Simulation summary

Mg2ZrO4 (C2/m) / hybrid DFT (HSE06) / theoretical Eg 5.57 eV
Sb2O2(SO4) (P21212), Sb-121 Mossbauer data / r²SCAN+rVV10 / Sb isomer shift δ (vs. InSb) -5.01 mm/s / nuclear quadrupole coupling constant of antimony 20.08 mm/s / Vzz(Sb) -45.8 ×10²¹ V/m² / EFG asymmetry parameter η at the Sb site 0.76
HoCr6Ge6 (Amm2) / DFT (r2SCAN) (remark: metallic, and in good metals electrons carry most of the heat) / B/G 1.05 / longitudinal elastic wave velocity (vl) 5.12 km/s / shear wave velocity 3.31 km/s / average acoustic velocity 3.64 km/s / Debye temperature θD 432 K / glass limit of κ_lat 1.0 W/(m K)
Y2Zn2Te (P-6m2) / r²SCAN+rVV10 / net magnetic moment μ 0.00 μB/atom
W3Ru3Ir2 (Pmmm) / DFT (r2SCAN) / occupation n_5d per W atom 4.8 / occupied W 5d band center relative to the Fermi level -3.21 eV / occupation n_4d per Ru atom 7.2 / occupied Ru 4d band center relative to the Fermi level -2.98 eV / occupation n_5d per Ir atom 7.8 / occupied Ir 5d band center relative to the Fermi level -3.64 eV
AuInSn (Ima2) / optPBE-vdW (remark: without LO-TO splitting) / highest optical phonon frequency at Γ 124 cm^-1
ordered Ba3Sb0.5P1.5 (P21/m), at a temperature of 300 K / r²SCAN+rVV10 / lattice component of thermal conductivity (κl) 1.1 W/(m K) / isotopically pure κph 1.1 W/(m K) / lattice thermal conductivity at a grain size of 100 nm 0.86 W/(m K) / lattice thermal diffusivity 1.1 mm²/s / volumetric heat capacity at constant volume 1.01 MJ/(m³ K) / heat-capacity-weighted anharmonic phonon linewidth as a percentage of frequency 2.8
C54 RuAl2, osmium substituting for ruthenium (Os_Ru), site fraction 1/8 / AM05 (remark: doubtful: it includes the strain energy of another functional's geometry) / substitution energy 0.42 eV
FeNi3Rh (Cmcm) / DFT (r2SCAN) / local magnetic moment on Fe 3.16 Bohr magnetons / local magnetic moment on Rh 0.77 Bohr magnetons
YAg2SnS4 (I-4m2) / DFT (r2SCAN) / ε2 at 3 eV excluding the intraband (Drude) term 6.2 / ε2 at 5 eV excluding the intraband (Drude) term 7.6
Ruddlesden–Popper Sr2FeO3F, (001) face, terminated by F over Sr, from the bulk band edges / r²SCAN+U / CBM depth below vacuum 1.15 eV
K0.5Na0.5Ta0.25Nb0.75O3/LaScO3 heterojunction, pseudomorphic on Ba0.5Ca0.5SnO3(001) / a dielectric-dependent hybrid+SOC / valence band offset Ev(first layer) − Ev(second layer) 0.212 eV / theoretical Eg(first layer) 2.987 eV / theoretical Eg(second layer) 6.177 eV
tetragonal YVO4(100) on a cubic Cs2TeCl6(111) substrate / r²SCAN+rVV10 / work of separation per unit area 0.487 J m-2 / minimum interfacial distance 2.89 Å / dipole-induced potential shift at the interface 1.26 eV
Sc2InGaN4 (Imm2) / hybrid DFT (HSE06) / relative energy vs. Amm2 ordering -11.73 meV/atom
MgIn (Pmma) / DFT (r2SCAN) / Vzz(Mg) 0.26 ×10²¹ V/m² / EFG asymmetry parameter η at the Mg site 0.41 / magnitude of e²qQ/h at the Mg site 1.27 MHz / highest-frequency Mg NQR line 0.369 MHz / Vzz(In) -3.10 ×10²¹ V/m² / EFG asymmetry parameter η at the In site 0.03
La2AuSb (Cmcm) / r²SCAN+rVV10 / NN Au–Au separation 3.10 Å / shortest La–Sb bond length 3.15 Å
baddeleyite-type hafnium dioxide, magnesium–nitrogen defect pair (Mg_Hf–N_O) / hybrid DFT (HSE06) / pairing energy (positive if bound) for Fermi energy at mid-gap -0.75 eV / pairing energy (positive if bound) for Fermi energy at the conduction band edge -0.75 eV / pairing energy (positive if bound) for neutral pair from neutral constituents 2.74 eV
SrIrIn2 (Cmcm) / DFT (r2SCAN) / shortest Ir–In bond length 2.78 Å / shortest Sr–Ir bond length 3.08 Å
amorphous Ge22Te58Se20 / r²SCAN+rVV10 (remark: a learned potential made the glass) / density (d) 5.090 g cm⁻³ / E 17.143 GPa / average atomic coordination 2.460 / average bond distance 2.597 Å / per-atom formation energy -0.002 eV per atom
VO(S2O7)(SO4) (P-1) / hybrid DFT (HSE06) / theoretical direct gap Eg^dir 0.83 eV
amorphous Ge34Si14Se11.4S40.6 (at.%) / hybrid DFT (HSE06) (remark: a learned potential made the glass) / theoretical E_gap (excl. tail states) 2.291 eV
CrOCl (Pmmn) / DFT (PBE) / theoretical Eg 1.23 eV [measured: band gap 2.8 eV (bulk)]
InSn2Te3 (P-3m1) / DFT (r2SCAN) / hyperbolic bandwidth 0.00 eV / chroma √(a*² + b*²) 8 / CIELAB lightness 87 / color coordinate a* -4 / b* 8 / smallest principal plasma frequency ħω_p 3.72 eV
aluminium antimonide (AlSb) (P42/mnm) / DFT (LDA) (remark: doubtful: it includes the strain energy of another functional's geometry) / ΔHf -0.06 eV per atom [measured: AlSb (F-43m): formation enthalpy -50.4 kJ/mol (298 K, tabulated standard enthalpy)]
Sr2Sc2O5 (C2/m) / DFT (r2SCAN) / electron density-of-states effective mass 1.5 mₑ / effective density of states at the conduction band edge at 300 K 4.6e+19 per cm³ / energy separation between the two lowest conduction bands 1.13 eV / effective hole mass 1.7 mₑ / density of states effective mass of holes 2.7 mₑ / 300 K effective density of valence-band states NV 1.1e+20 per cm³
Na3LaAc2S6 (C2/m) / r²SCAN+rVV10 / E above hull 7 meV/atom / atomization energy per atom 4.92 eV per atom / theoretical density 4.49 g cm⁻³ / heat of formation with spin-orbit effects included -2.110 eV per atom
MnBO3 (C2/c) / r²SCAN+U / cell volume per atom 9.2 Å^3/atom
Ba3Sr2CaSi2Cl4 (C2) / DFT (PBEsol) (remark: doubtful: it relaxed to a cell whose proportions differ from the given one's by over 8%) / aggregate shear-wave velocity VS 1.827 km/s / Debye temperature derived from elastic moduli 192.1 K
La6NiSb2 (P-62m) / r²SCAN+rVV10 / DOS(EF) (with SOC) 0.84 per eV per atom
ZrSnF6 (Fm-3m), valence-band holes / HSE06+SOC / Seebeck coefficient (1e+18 cm⁻³ doping, 900 K) 728 μV/K / Seebeck coefficient (1e+19 cm⁻³ doping, 900 K) 530 μV/K / Seebeck coefficient (1e+20 cm⁻³ doping, 900 K) 333 μV/K / Seebeck coefficient (1e+21 cm⁻³ doping, 900 K) 148 μV/K
Cr5NiRh6 (Immm) / DFT (r2SCAN) / net magnetic moment μ 0.00 μB/atom
Ni3Pd3Cd2 (P-3m1), (2,2) superlattice / DFT (r2SCAN) / N(E) within ~0.4 eV of EF 0.615 states/eV per atom / degree of spin polarisation around EF -38.75 % / maximum atom-resolved spin moment 0.715 Bohr magnetons